[r2SCAN] Sr2AgF6 (P-1): second-order elastic constant C24 = -9.0 GPa, second-order elastic constant C25 = -0.2 GPa, second-order elastic constant C26 = 5.3 GPa, second-order elastic constant C34 = -4.6 GPa, second-order elastic constant C35 = 1.4 GPa, second-order elastic constant C36 = 2.0 GPa
[r2SCAN+rVV10] BaSr2PbS4 (Imma): electric field gradient Vzz at Ba = 1.52 ×10²¹ V/m², EFG asymmetry (Ba) = 0.99, unsigned quadrupole coupling constant (QCC) of Ba = 8.68 MHz, highest nuclear quadrupole resonance frequency of barium = 4.99 MHz, electric field gradient Vzz at Pb = -1.29 ×10²¹ V/m², EFG asymmetry (Pb) = 0.02
[r2SCAN+U shifted to the HSE06 gap] CsMo2O2(PO4)(P2O7) (P2/c): static index of refraction (electronic only) = 1.78, optical dielectric constant = 3.16, refractive index n (λ = 589 nm) = 1.82, long-wavelength birefringence = 0.110, birefringence at 589 nm = 0.120, Abbe number = 23
[r2SCAN] orthorhombic Ca2AgGeSi2 (Fmmm): second-order elastic constant C11 = 179 GPa, second-order elastic constant C12 = 20.4 GPa, second-order elastic constant C13 = 49.3 GPa, second-order elastic constant C22 = 87.8 GPa, second-order elastic constant C23 = 21.0 GPa, second-order elastic constant C33 = 182 GPa
[r2SCAN+rVV10] monolayer phosphorene on Ir(100) (remark: the sheet didn't stay whole): Wad (unrelaxed) = 5.77 J m⁻², interface distance d = 1.59 Å, contact work function = 5.73 eV, change in vacuum level upon adsorption of the 2D material = -1.79 eV
[PBEsol] Cs2AgInCl6 double perovskite (Fm-3m): volume = 28.0 A^3/atom; vs experimental value: volume 28.68 Å³/atom (213 K, diffraction)
[r2SCAN] B2 YIr, neutral iridium monovacancy (V(Ir)), Ir-rich growth conditions: energy of formation = 1.09 eV
[r2SCAN+rVV10 and r2SCAN] orthorhombic C6H8BKN4 (Cmc21): band center of the strongest IR absorption = 2476 cm-1, IR intensity of the most intense mode = 410 km/mol, summed IR intensity ΣI_IR = 2706 km/mol, highest polar LO phonon frequency = 3243 cm-1
[r2SCAN+rVV10] NaSnBrCl2 (P21/m): avg. Bader charge (Na) = 0.89 e, avg. Bader charge (Sn) = 1.29 e, avg. Bader charge (Br) = -0.74 e, avg. Bader charge (Cl) = -0.72 e
[r2SCAN] tetragonal MgTaPd2 (P4/mmm): width of the hyperbolic frequency range = 0.00 eV, average interband contribution to Im(ε) in the 800–2500 nm range = 36
[rev-vdW-DF2] orthorhombic WRh3 (Pmmn) (remark: doubtful: it includes the strain energy of another functional's geometry): E_form = -0.26 eV atom⁻¹
[r2SCAN] hexagonal Ti6MnAs2 (P-62m): ε2 at 3 eV excluding the intraband (Drude) term = 17, ε2 at 5 eV excluding the intraband (Drude) term = 9.7
[r2SCAN+rVV10] orthorhombic Sr3Pd3Sn (Cmcm): elongation of the Wulff polyhedron = 1.08, Wulff shape flatness = 1.067, percentage area of the main crystallographic form in the equilibrium habit = 27 %, Wulff-averaged surface energy = 0.85 J m⁻², energy of formation for a particle 5 nanometres in size = -0.505 eV atom⁻¹, equilibrium morphology sphericity = 0.95
[r2SCAN+rVV10] P213 PtAl(100) on Fm-3m K2Te(111): closest atomic contact across the interface = 2.87 Å, interfacial dipole shift = 2.83 eV
[r2SCAN + SOC] Hg5Se4S (R3m) (remark: The undoped crystal's own electrons and holes change the coefficient by 10 μV/K or more up to 10¹⁹ per cm³ at 300 K, up to 10²⁰ at 600 K and up to 10²⁰ at 900 K, and the second set's often at heavier doping and lower temperature too. Those values, of which some even have their sign reversed, hang on the overlap, and on giving electrons and holes the same relaxation time. r2SCAN can close a real gap): intrinsic Seebeck coefficient at 300 K = -68 uV/K, intrinsic Seebeck coefficient at 600 K = -67 uV/K, intrinsic Seebeck coefficient at 900 K = -60 uV/K
[r2SCAN] amorphous Co54Ni26B20 (remark: a learned potential made the glass): density = 8.387 g cm⁻³, average coordination number = 12.1, average nearest-neighbor bond length = 2.393 Å, formation energy = 0.0182 eV atom⁻¹